Computed values

Nb2WMo, (110)-cut slab, ~9 Å thick, outermost Mo replaced by Cr by r²SCAN → magnetic moment per atom 0.3 μB/atom
Er2CoGe2 (C2/m) by r²SCAN (remark: 4f moments left out) → magnetic moment per atom 0.0 μB/atom
Tl3Pb2US6 (No. 12) by r2SCAN+rVV10 → magnetic moment per atom 0.0 μB/atom
Ca2Be(SeO4)F4 (I-4m2) by r²SCAN → magnetic moment per atom 0.0 μB/atom
CsLuZnF6 (No. 62) by PBE0 → magnetic moment per atom 0.0 μB/atom
CdBeGeO4 (No. 62) by HSE → magnetic moment per atom 0.0 μB/atom
AgBr2 (No. 12) by r2SCAN+rVV10 → magnetic moment per atom 0.0 μB/atom
BaZn3Al2 (Cmcm) by r2SCAN+rVV10 → magnetic moment per atom 0.0 μB/atom
Ca7SbSi8Te8O48 (No. 1) by r2SCANh (remark: the magnetic order is undecided) → magnetic moment per atom 0.0 μB/atom
B20 manganese monosilicide, 15 GPa by GGA-PBEsol → magnetic moment per atom 0.4 μB/atom; vs measured: MnSi (cubic B20, P213) at ambient pressure: saturation moment per atom = 0.2 μB (single crystal, SQUID magnetometry)
Cs2NaRuCl6 (No. 164) by r2SCAN+rVV10 → magnetic moment per atom 0.0 μB/atom
FeRhPd2 (No. 123), ↑↑↓ by LDA → magnetic moment per atom 0.3 μB/atom
La12Al5Sn (Immm) by r²SCAN → magnetic moment per atom 0.0 μB/atom
Ni2PdS4 (Fd-3m) by r²SCAN → magnetic moment per atom 0.0 μB/atom
CsK2MnCl5 (No. 140) by r2SCAN+U+rVV10 → magnetic moment per atom 0.0 μB/atom
VAs3O9 (No. 9) by r2SCAN+U → magnetic moment per atom 0.0 μB/atom